Formula & Symmetry & Case & Method & Remark & Result & lab value \\
\hline
tetragonal LaYZn2As2O2 & No. 99 & - & r2SCAN & - & mean on-site force constant Φ_ii of La 183 N/m; mean on-site force constant Φ_ii of Y 167 N/m; mean on-site force constant Φ_ii of Zn 78 N/m; mean on-site force constant Φ_ii of As 114 N/m; mean on-site force constant Φ_ii of O 152 N/m & - \\
monoclinic Y3Pd4Ga2 & No. 12 & - & r2SCAN & - & average volume per atom 19.9 Å³ per atom & - \\
orthorhombic Cs3FeSe3 & No. 64 & - & r2SCAN+rVV10 & - & per-atom electron population of the occupied Cs(5p) states 6.0; VBM-referenced center of mass of the occupied Cs 5p partial DOS -8.48 eV; per-atom electron population of the occupied Fe(3d) states 6.3; VBM-referenced center of mass of the occupied Fe 3d partial DOS -3.57 eV; per-atom electron population of the occupied Se(4p) states 5.1; VBM-referenced center of mass of the occupied Se 4p partial DOS -1.44 eV & - \\
film of Fd-3m ZrMo2 (110) on Im-3m Cr (110) & - & - & r2SCAN+rVV10 & - & W_sep 4.35 J m⁻²; d_min (film–substrate) 2.62 Å; work function of ZrMo2 minus that of Cr -0.574 eV & - \\
rhombohedral BaSrBiAsO6 & No. 146 & - & PBEsol & - & hole eff. mass (directional harmonic avg.) 0.984 m₀; G_Hill 19.33 GPa; Young's modulus (Voigt–Reuss–Hill average) 55.35 GPa; elastic stiffness constant C11 191.4 GPa; elastic stiffness constant C12 121.4 GPa & - \\
tetragonal YCr2Si2 (103) & No. 139 & top layer Cr, then Si & r2SCAN & - & m_loc of the uppermost Cr sites 3.39 μB & - \\
TiCoNiCu & P4mm & (110) surface, 8.4 Å film & PBEsol & - & average nearest-neighbor distance ⟨d_NN⟩ 2.381 Å; slab thickness d between the centres of the outermost atoms 6.703 Å; shortest interatomic contact 2.303 Å & - \\
rhombohedral magnesium hexafluorostannate & No. 148 & 600 K & r2SCAN & - & lattice contribution to the thermal conductivity 3.0 W m-1 K-1; isotopically pure κ_ph 3.0 W m-1 K-1; lattice thermal conductivity at a crystallite size of 100 nm 2.7 W m-1 K-1; thermal diffusivity of the lattice 1.0 mm²/s; constant-volume heat capacity 2.92 MJ/(m³ K); anharmonic phonon linewidth as a percentage of phonon frequency (weighted by heat capacity) 5.6 & - \\
orthorhombic fluorine & No. 64 & at a pressure of 2 GPa & LDA & - & calculated E_g^dir 2.938 eV & - \\
sphalerite zinc selenide & - & -2% isotropic strain within the (110) plane & TM & - & average volume per atom 21.9 Å³ per atom & unstrained ZnSe (F-43m): volume 22.76 Å³/atom (diffraction) \\
cubic AgGaCr4S8 & No. 216 & - & r2SCAN & - & energy above hull (E_hull) 0.0 meV/atom; energy of cohesion 4.05 eV/atom; ρ 4.14 g/cm3 & - \\
rhombohedral Zr3N & No. 167 & - & r2SCAN+D3(BJ)-ATM & - & E_f -1.06 eV/atom & - \\
monoclinic Y6AsTe5 & No. 12 & - & r2SCAN+rVV10 & - & rigidity modulus 32.6 GPa; E 84.0 GPa; Poisson's ratio σ 0.29; ρ 6.09 g/cm3; inverse volume compressibility 66.1 GPa; universal anisotropy index A^U 2.1 & - \\
Ca2Ag3Zn & Fmmm & - & r2SCAN & - & EFG V_zz (Zn) 6.71 ×10²¹ V/m²; zinc electric field gradient (EFG) asymmetry parameter 0.02; modulus of the zinc nuclear quadrupole coupling e²Qq/h 19.8 MHz; position of the highest-frequency peak in the zinc NQR spectrum 5.93 MHz & - \\
interface between crystalline Ag3Re and HfO2, with 2 O/nm² at the interface & - & - & r2SCAN & a learned potential made the glass & workfunction of the detached gate metal 5.213 eV; rigid work of separation 1.690 J m⁻² & - \\
monoclinic MnAlW2O8 & No. 7 & - & r2SCAN+U & - & hole mass 30° off [101] 21 m₀; m*_h,b 25 m₀ & - \\
Mg5TiAu6 & Immm & - & r2SCAN & - & calculated band gap 0.00 eV & - \\
Ba8Fe8O21 & P1 & - & r2SCAN+U & - & elastic stiffness C45 1.2 GPa; elastic stiffness C46 0.5 GPa; elastic stiffness C56 -18.9 GPa & - \\
monoclinic ScAs3O9 & No. 9 & electrons & HSE06 + SOC & - & thermoelectric power at 300 K and a carrier density of 1e+18 cm⁻³ -429 μV/K; thermoelectric power at 300 K and a carrier density of 1e+19 cm⁻³ -237 μV/K; thermoelectric power at 300 K and a carrier density of 1e+20 cm⁻³ -82 μV/K; thermoelectric power at 300 K and a carrier density of 1e+21 cm⁻³ -17 μV/K & - \\
57.5Ta2O5–26.8TiO2–15.7SiO2 glass (mol%) & - & - & r2SCAN+rVV10 & a learned potential made the glass & site-averaged O Born charge -2.46 e; site-averaged Si Born charge 4.10 e; site-averaged Ta Born charge 6.26 e; site-averaged Ti Born charge 4.89 e & - \\
orthorhombic Ba3H5Br & No. 63 & - & r2SCAN & - & energy above hull (E_hull) 23 meV/atom; energy of cohesion 3.09 eV/atom; ρ 4.35 g/cm3 & - \\
cubic YGaF6 & No. 225 & - & PBEsol & - & E_f -3.39 eV/atom & - \\
trigonal CaAu2AgZn2 & No. 164 & -2% isotropic strain within the (0001) plane & r2SCAN+SOC & - & average volume per atom 18.8 Å³ per atom & - \\
Sr4Ca4Mg & I4/mmm & - & r2SCAN & - & absorptive part of the interband relative permittivity at 3 eV 2.5; absorptive part of the interband relative permittivity at 5 eV 2.0 & - \\
rhombohedral RbMn4S8 & No. 166 & - & r2SCAN & - & spontaneous magnetization 0.18 T; spin polarisation at the Fermi level -44 % & - \\
rhombohedral MgB9N & No. 166 & - & r2SCAN & - & d_NN(B–N) 1.52 Å; first-neighbor distance r(B–B) 1.69 Å; d_NN(Mg–N) 2.09 Å & - \\
orthorhombic lithium chromium oxide & No. 63 & - & PBEsol & - & ρ 4.354 g/cm3; average nearest-neighbor distance ⟨d_NN⟩ 2.005 Å; lattice parameter a 2.899 Å; lattice parameter b 4.830 Å; lattice constant c 9.909 Å; average Li-site bond length (2 nearest neighbors) 2.083 Å & - \\
tetragonal Sr5O4 & No. 87 & - & r2SCAN & - & energy above hull (E_hull) 94 meV/atom; energy of cohesion 4.81 eV/atom; ρ 4.60 g/cm3 & - \\
film of P4/nmm SrHBr (001) on P3_121 Se (10-10) & - & - & r2SCAN+rVV10 & - & W_sep 0.220 J m⁻²; d_min (film–substrate) 3.47 Å; dipole potential step across the interface 0.206 eV & - \\
cubic Ba3Rh4Zn4 & No. 217 & - & r2SCAN & - & 400–700 nm absorption cross section per volume of a sphere in water in the small-particle limit 19 μm²/μm³; 700–1350 nm absorption cross section per volume of a sphere in water in the small-particle limit 3.6 μm²/μm³ & - \\
P-4m2 AlGaAs2 (001) [zincblende (100)] grown on Pa-3 PtP2 (100) & - & - & r2SCAN+rVV10 with HSE06 band edges & - & conduction band offset ΔE_c (positive if lower in PtP2) -0.47 eV & - \\
RuO2F2 & P41212 & - & r2SCAN & - & Ru 4d projected DOS at the Fermi level (states/eV per Ru atom) 0.82; O 2p projected DOS at the Fermi level (states/eV per O atom) 0.26; F 2p projected DOS at the Fermi level (states/eV per F atom) 0.19 & - \\